At the r2SCAN level, SiB$_{2}$O$_{5}$ (space group #19) shows a shear modulus G of 94 GPa and an E-modulus of 223 GPa.
At the r2SCAN level, Ca4Cu4Si3 (space group Cmcm) shows a shear modulus G of 34.1 GPa, an E-modulus of 87.3 GPa, a Poisson's ratio ν of 0.28, a D$_{calc}$ of 3.83 g/cm^3, a modulus of hydrostatic compression of 65.9 GPa and a universal anisotropy of 0.67.
Measurements on TaB2 (P6/mmm) find a shear modulus of 228 GPa (powder) and a Young's modulus of 551 GPa. According to r2SCAN, AlB2-type TaB$_{2}$ (space group #191) has a shear modulus G of 205 GPa and an E-modulus of 507 GPa.
At the r2SCAN level, BaZnSn (space group P4/nmm) shows a shear modulus G of 21.6 GPa, an E-modulus of 53.5 GPa, a Poisson's ratio ν of 0.24, a D$_{calc}$ of 5.82 g/cm^3, a modulus of hydrostatic compression of 34.0 GPa and a universal anisotropy of 0.50.
According to r2SCAN+U, Mn$_{3}$ZnO$_{4}$ (space group #121) has a shear modulus G of 29 GPa and an E-modulus of 80 GPa.
According to r2SCAN, Na3NiH5 (space group Cmcm) has a shear modulus G of 22.7 GPa, an E-modulus of 55.5 GPa, a Poisson's ratio ν of 0.22, a D$_{calc}$ of 2.29 g/cm^3, a modulus of hydrostatic compression of 33.0 GPa and a universal anisotropy of 0.17.
At the r2SCAN+rVV10 level, SnSr$_{2}$SeS$_{3}$ (space group #40) shows a shear modulus G of 16.0 GPa, an E-modulus of 41.5 GPa, a Poisson's ratio ν of 0.30, a D$_{calc}$ of 4.02 g/cm^3, a modulus of hydrostatic compression of 33.0 GPa and a universal anisotropy of 0.62.
According to r2SCAN, Sr$_{7}$HfB$_{6}$O$_{18}$ (space group #148) has a shear modulus G of 39.1 GPa, an E-modulus of 89.9 GPa, a Poisson's ratio ν of 0.15, a D$_{calc}$ of 4.48 g/cm^3, a modulus of hydrostatic compression of 42.4 GPa and a universal anisotropy of 0.23.
According to r2SCAN, Al$_{7}$Ni$_{5}$Ca (space group #44) has a shear modulus G of 80.9 GPa, an E-modulus of 201 GPa, a Poisson's ratio ν of 0.24, a D$_{calc}$ of 4.82 g/cm^3, a modulus of hydrostatic compression of 131 GPa and a universal anisotropy of 0.25.
At the r2SCAN+U level, V$_{2}$TiScO$_{6}$ (space group #146) shows a shear modulus G of 79.5 GPa, an E-modulus of 211 GPa, a Poisson's ratio ν of 0.33, a D$_{calc}$ of 4.52 g/cm^3, a modulus of hydrostatic compression of 202 GPa and a universal anisotropy of 0.01.
In experiments on GeS (alpha-SnS type, Pnma), the bulk modulus is 40.7 GPa. In experiments on GeS (amorphous), the density is 3.31 g/cm³ (freshly precipitated powder). According to r2SCAN+rVV10, GeS (space group #87) has a shear modulus G of 11.0 GPa, an E-modulus of 28.3 GPa, a Poisson's ratio ν of 0.29, a D$_{calc}$ of 3.53 g/cm^3, a modulus of hydrostatic compression of 20.3 GPa and a universal anisotropy of 4.0.
At the r2SCAN+rVV10 level, C28H32CdN2O4P2S4 (space group P-1) shows a shear modulus G of 5.0 GPa, an E-modulus of 13.0 GPa, a Poisson's ratio ν of 0.30, a D$_{calc}$ of 1.62 g/cm^3, a modulus of hydrostatic compression of 8.1 GPa and a universal anisotropy of 4.1.
According to r2SCAN, Rh$_{5}$Dy$_{8}$C$_{12}$ (space group #12) has a shear modulus G of 63.9 GPa, an E-modulus of 163 GPa, a Poisson's ratio ν of 0.28, a D$_{calc}$ of 8.98 g/cm^3, a modulus of hydrostatic compression of 119 GPa and a universal anisotropy of 0.47.
According to r2SCAN, Al$_{8}$Ir$_{2}$V (space group #71) has a shear modulus G of 102 GPa, an E-modulus of 251 GPa, a Poisson's ratio ν of 0.22, a D$_{calc}$ of 6.58 g/cm^3, a modulus of hydrostatic compression of 151 GPa and a universal anisotropy of 0.11.
At the r2SCAN level, GaRh$_{4}$La$_{2}$P$_{3}$ (space group #115) shows a shear modulus G of 54.1 GPa, an E-modulus of 146 GPa, a Poisson's ratio ν of 0.35, a D$_{calc}$ of 8.22 g/cm^3, a modulus of hydrostatic compression of 157 GPa and a universal anisotropy of 0.47.
At the r2SCAN+rVV10 level, Cu2InAlTe4 (space group I-4) shows a shear modulus G of 24.0 GPa, an E-modulus of 62.8 GPa, a Poisson's ratio ν of 0.31, a D$_{calc}$ of 5.70 g/cm^3, a modulus of hydrostatic compression of 55.3 GPa and a universal anisotropy of 0.74.
At the r2SCAN level, AgLa$_{5}$S$_{8}$ (space group #82) shows a shear modulus G of 28.6 GPa, an E-modulus of 75.4 GPa, a Poisson's ratio ν of 0.32, a D$_{calc}$ of 5.28 g/cm^3, a modulus of hydrostatic compression of 69.0 GPa and a universal anisotropy of 0.56.
At the r2SCAN+U level, Mo$_{16}$SnMg$_{7}$O$_{32}$ (space group #121) shows a shear modulus G of 40 GPa and an E-modulus of 110 GPa.
According to r2SCAN, Mo$_{2}$Nb$_{3}$Ta$_{2}$ (space group #12) has a shear modulus G of 59.3 GPa, an E-modulus of 162 GPa, a Poisson's ratio ν of 0.37, a D$_{calc}$ of 11.4 g/cm^3, a modulus of hydrostatic compression of 206 GPa and a universal anisotropy of 0.47.
As measured, AlOCl (Pmmn) has a density of 2.6 g/cm³ (powder, X-ray density, X-ray diffraction). At the r2SCAN+rVV10 level, AlOCl (space group #59) shows a shear modulus G of 38.5 GPa, an E-modulus of 93.3 GPa, a Poisson's ratio ν of 0.21, a D$_{calc}$ of 2.95 g/cm^3, a modulus of hydrostatic compression of 33.0 GPa and a universal anisotropy of 6.9.
According to r2SCAN, InZnAu (space group #216) has a shear modulus G of 14.8 GPa, an E-modulus of 42.1 GPa, a Poisson's ratio ν of 0.42, a D$_{calc}$ of 10 g/cm^3, a modulus of hydrostatic compression of 86.4 GPa and a universal anisotropy of 0.35.
At the r2SCAN+rVV10 level, TlHg$_{2}$Ca$_{4}$NaC$_{16}$ (space group #164) shows a shear modulus G of 63 GPa and an E-modulus of 153 GPa.
At the r2SCAN level, La3Pd13B2 (space group P6/mmm) shows a shear modulus G of 51.8 GPa, an E-modulus of 138 GPa, a Poisson's ratio ν of 0.33, a D$_{calc}$ of 9.75 g/cm^3, a modulus of hydrostatic compression of 139 GPa and a universal anisotropy of 0.28.
According to r2SCAN, PbNiZr (space group #216) has a shear modulus G of 70 GPa and an E-modulus of 177 GPa.
At the r2SCAN+rVV10 level, Bi$_{4}$YLa$_{3}$ (space group #65) shows a shear modulus G of 31.7 GPa, an E-modulus of 79.7 GPa, a Poisson's ratio ν of 0.26, a D$_{calc}$ of 7.94 g/cm^3, a modulus of hydrostatic compression of 54.5 GPa and a universal anisotropy of 1.5.
At the r2SCAN+rVV10 level, Y7FeI12 (space group R-3) shows a shear modulus G of 14.4 GPa, an E-modulus of 35.3 GPa, a Poisson's ratio ν of 0.23, a D$_{calc}$ of 5.02 g/cm^3, a modulus of hydrostatic compression of 21.8 GPa and a universal anisotropy of 0.12.
According to r2SCAN+rVV10, SrTiSb2 (space group R-3m) has a shear modulus G of 30.6 GPa, an E-modulus of 77.9 GPa, a Poisson's ratio ν of 0.28, a D$_{calc}$ of 5.62 g/cm^3, a modulus of hydrostatic compression of 57.6 GPa and a universal anisotropy of 2.3.
According to r2SCAN+rVV10, TiAsTe (space group Immm) has a shear modulus G of 73 GPa and an E-modulus of 173 GPa.
At the r2SCAN+rVV10 level, ZrNa$_{2}$S$_{3}$ (space group #12) shows a shear modulus G of 33 GPa and an E-modulus of 82 GPa.
At the r2SCAN level, AgZr$_{2}$Sc$_{3}$ (space group #123) shows a shear modulus G of 33.7 GPa, an E-modulus of 87.7 GPa, a Poisson's ratio ν of 0.30, a D$_{calc}$ of 5.23 g/cm^3, a modulus of hydrostatic compression of 74.5 GPa and a universal anisotropy of 0.87.
Experimentally, UMnO4 (Imma) has a density of 7.57 g/cm³ (X-ray density). At the r2SCAN+U level, UMnO$_{4}$ (space group #74) shows a shear modulus G of 54.0 GPa, an E-modulus of 135 GPa, a Poisson's ratio ν of 0.25, a D$_{calc}$ of 7.57 g/cm^3, a modulus of hydrostatic compression of 87.8 GPa and a universal anisotropy of 2.4.
According to r2SCAN+U, WFe$_{2}$Ba$_{3}$O$_{9}$ (space group #194) has a shear modulus G of 76 GPa and an E-modulus of 193 GPa.